Simulation summary

According to GGA-PBEsol, SrRuO3 (monostrontium ruthenate) in No. 74 (+1% biaxial strain parallel to (010)) has a total magnetic moment per atom of 0.4 Bohr magnetons per atom. As measured, unstrained SrRuO3 (orthorhombic distorted perovskite (GdFeO3 type), Pnma) has a saturation moment per atom of 0.28 μB (high-field magnetization).
According to BEEF-vdW, KNaPH in No. 156 (ε_[11-20] = -1.5%, uniaxial) has an atomic volume of 24 Å^3/atom.
According to r²SCAN, Sc6O5N in No. 12 has a small-sphere absorption in water over the 400–700 nm range of 88 μm²/μm³ and a small-sphere absorption in water over the 700–1350 nm range of 1.9 μm²/μm³.
According to MS1, Ga4B3As7 in No. 160 (+1% biaxial strain parallel to (0001)) has a calculated minimum direct energy gap of 0.538 eV.
According to r²SCAN, ZrTiMn4 in No. 160 has a calculated density of 6.43 g/cm3, a ΔE vs. competing phases of 27 meV atom⁻¹, a cohesion energy of 4.00 eV per atom and a Fermi-level density of states of 0.69 per eV per atom.
According to HSE06+SOC, hole carriers in La2Cu2O2SeS in No. 99 has an absolute Seebeck coefficient S(T = 600 K) at doping level N = 1e+18 cm⁻³ of 646 μV/K, an absolute Seebeck coefficient S(T = 600 K) at doping level N = 1e+19 cm⁻³ of 449 μV/K, an absolute Seebeck coefficient S(T = 600 K) at doping level N = 1e+20 cm⁻³ of 261 μV/K and an absolute Seebeck coefficient S(T = 600 K) at doping level N = 1e+21 cm⁻³ of 104 μV/K.
According to HSE, CsRbNbCl6 in P-31c has a max abs(m) in Nb atomic spheres of 0.64 μB.
At the r²SCAN level, Sc3PtGa3 in C2/m shows a resistivity–mean free path product along the worst axis of 39.7 ×10⁻¹⁶ Ω m².